First-principles data

LDA run on Na2In2GeS6 in I-42d, No. 122, compare: mixture finished: band gap calculated within the local density approximation = 2.21 eV; vs experiment: Na2In2GeS6 (Cc): band gap = 3.17 eV (powder, 298 K, UV-vis diffuse reflectance)
LDA run on Ru8B7P in Amm2, compare: mixture finished: band gap calculated within the local density approximation = 0.00 eV